Computed values

formula; space group; system; functional; result; measured
Ti2GaN; P63/mmc; Sn substituting for Ti, 1 in 16; r2SCAN; "unit-cell parameter a 3.003 Å; c lattice constant 13.53 Å; average distance from the impurity site to the 3 nearest atoms 2.638 Å; change in cell volume per atom 2.494 %"; -
InGa2P2As; I-4m2; -; r2SCAN; "unit-cell parameter a 4.004 Å; c lattice constant 17.09 Å; volumetric mass density 4.742 g/cc; average nearest-neighbor distance 2.424 Å; shortest As–neighbor distance in the first coordination shell 2.451 Å; d_max from As to its first coordination shell 2.451 Å"; -
21R-SiC; R3m; Cd_Si (site 3 of 7), with 14.3% cadmium; r2SCAN; "unit-cell parameter a 3.086 Å; c lattice constant 56.16 Å; average distance from the impurity site to the 4 nearest atoms 2.280 Å; change in cell volume per atom 6.752 %"; -
bcc K; -; -; AM05; unit-cell parameter a 5.293 Å; a = 5.344 Å
K2Ag2TiS4; C222; -; r2SCAN; "unit-cell parameter a 5.943 Å; unit-cell edge length b 12.98 Å; c lattice constant 5.909 Å"; -
hydroxyl topaz (Al2SiO4(OH)2); Pnma; -; LDA; "unit-cell parameter a 8.902 Å; unit-cell edge length b 8.454 Å; c lattice constant 4.610 Å"; -
KNaCu2Se2; P-3m1; -2% biaxial strain in the (0001) plane; HSE06; "unit-cell parameter a 4.086 Å; c lattice constant 9.043 Å; volumetric mass density 4.408 g/cc; average nearest-neighbor distance 2.657 Å; shortest Na–neighbor distance in the first coordination shell 3.105 Å; d_max from Na to its first coordination shell 3.143 Å"; -
corundum-type In2O3; R-3c; biaxially strained by -1.5% in the (11-20) plane; r2SCAN; "unit-cell parameter a 5.465 Å; c lattice constant 14.34 Å; volumetric mass density 7.351 g/cc; average nearest-neighbor distance 2.114 Å; shortest In–neighbor distance in the first coordination shell 2.113 Å; d_max from In to its first coordination shell 2.262 Å"; "unstrained In2O3 (hexagonal, R-3c): density = 7.311 g/cm³; unstrained In2O3 (α, corundum, R-3c): a = 5.487, c = 14.51 Å"
MnNi3S4; P-43m; -; r2SCAN; "unit-cell parameter a 5.106 Å; volumetric mass density 4.482 g/cc; average nearest-neighbor distance 2.158 Å"; -
PtCuGa4; P4/mmm; -; r2SCAN; "unit-cell parameter a 4.148 Å; c lattice constant 5.810 Å; volumetric mass density 8.929 g/cc; average nearest-neighbor distance 2.510 Å"; -
D03-ordered Fe3Al; -; biaxially strained by +1% in the (111) plane; PBEsol; "unit-cell parameter a 5.692 Å; volumetric mass density 7.008 g/cc; average nearest-neighbor distance 2.440 Å; shortest Al–neighbor distance in the first coordination shell 2.444 Å; d_max from Al to its first coordination shell 2.471 Å; out-of-plane strain ε⊥ for the (111) orientation -0.417 %"; "unstrained Fe3Al (DO3, Fm-3m): a = 5.78 Å (given for 25-35 at.% Al); unstrained Fe3Al (Fm-3m): density = 6.7 g/cm³"
CsK2InCl6; R3; +1% biaxial strain in the (0001) plane; r2SCAN; "unit-cell parameter a 7.795 Å; c lattice constant 19.87 Å; volumetric mass density 2.567 g/cc; average nearest-neighbor distance 2.741 Å; shortest K–neighbor distance in the first coordination shell 3.076 Å; d_max from K to its first coordination shell 3.311 Å"; -
Sr5Se4Te; I4/m; -; r2SCAN; "unit-cell parameter a 10.06 Å; c lattice constant 6.378 Å; volumetric mass density 4.540 g/cc; average nearest-neighbor distance 3.114 Å; mean Se–neighbor distance (6 nearest neighbors) 3.167 Å"; -
La5Ge3; P63/mcm; -; vdW-DF-cx; "unit-cell parameter a 8.933 Å; c lattice constant 6.756 Å"; a = 8.96, c = 6.8 Å (hexagonal)
PdCu4; P42/m; -; r2SCAN; "unit-cell parameter a 5.821 Å; c lattice constant 7.241 Å"; a = 5.826, c = 7.328 Å (diffraction)
orthorhombic KClO4; -; -; B3LYP; "unit-cell parameter a 8.990 Å; unit-cell edge length b 5.850 Å; c lattice constant 7.410 Å"; a = 8.82 Å (oP24, on the paper's own axes)
Ru3Ir4Co; Amm2; +1.5% uniaxial deformation along [100]; r2SCAN; "unit-cell parameter a 3.840 Å; unit-cell edge length b 7.545 Å; c lattice constant 7.530 Å; volumetric mass density 17.22 g/cc; average nearest-neighbor distance 2.631 Å; shortest Co–neighbor distance in the first coordination shell 2.649 Å"; -
SbTeI; C2/m; -; r2SCAN; "unit-cell parameter a 14.344 Å; c lattice constant 9.621 Å; lattice angle β 129.97 degrees"; a = 13.698, b = 4.229, c = 9.191 Å (monoclinic, single crystal, single-crystal XRD, on the paper's own axes)
Ba3Dy2P4S16; Pbcn; -; revPBE; "unit-cell parameter a 19.820 Å; unit-cell edge length b 10.606 Å; c lattice constant 12.990 Å"; a = 19.112, b = 10.265, c = 12.602 Å (293 K, diffraction, on the paper's own axes)
CoPtO4; I41md; Cu_Co, 1 out of 4; r2SCAN; "unit-cell parameter a 6.283 Å; c lattice constant 6.088 Å; average distance from the impurity site to the 6 nearest atoms 1.964 Å; change in cell volume per atom 3.104 %"; -
BaZnF4; Cmc21; -; LAK; "unit-cell parameter a 4.239 Å; unit-cell edge length b 14.497 Å; c lattice constant 5.872 Å"; a = 4.197, b = 14.551, c = 5.842 Å (200 K, diffraction, on the paper's own axes)
half-Heusler ZrNiSn; F-43m; -; B3LYP; unit-cell parameter a 6.171 Å; a = 6.108 Å (laboratory powder XRD)
pilsenite (Bi4Te3); R-3m; Sb_Bi (6-fold site), with 3.57% antimony; r2SCAN; "unit-cell parameter a 4.463 Å; c lattice constant 43.78 Å; average distance from the impurity site to the 6 nearest atoms 3.133 Å; change in cell volume per atom 0.026 %"; -
ZrS; P4/nmm; P_S, 1 out of 16; r2SCAN; "unit-cell parameter a 3.609 Å; c lattice constant 5.544 Å; average distance from the impurity site to the 6 nearest atoms 2.628 Å; change in cell volume per atom 0.351 %"; -